| compound | space group | system | functional | volume [Å³ per atom] | experiment |
|---|---|---|---|---|---|
| epsilon-HfH2 | I4/mmm | - | LDA | 8.3 | volume = 8.79 Å³/atom (diffraction) |
| Pt | - | -1.2% biaxial strain in the (001) plane | PBEsol | 14.9 | unstrained Pt (Fm-3m): volume = 15.08 Å³/atom (diffraction) |
| W3Pt | P21/m | - | r2SCAN | 15.6 | - |
| LaBiTe3 | C2/m | - | r2SCAN+rVV10 | 37.7 | - |
| IrRuNi2Cu4Al8 | Immm | - | SevenNet-0 (machine-learned potential) | 13.1 | - |
| delta-Pd2Al3 | P-3m1 | - | PET-OMAD-S (machine-learned potential) | 15.8 | - |
| cubic perovskite CsCaF3 | - | - | r2SCAN | 18.5 | - |
| RbTlSe | P3m1 | - | r2SCAN+rVV10 | 36.1 | - |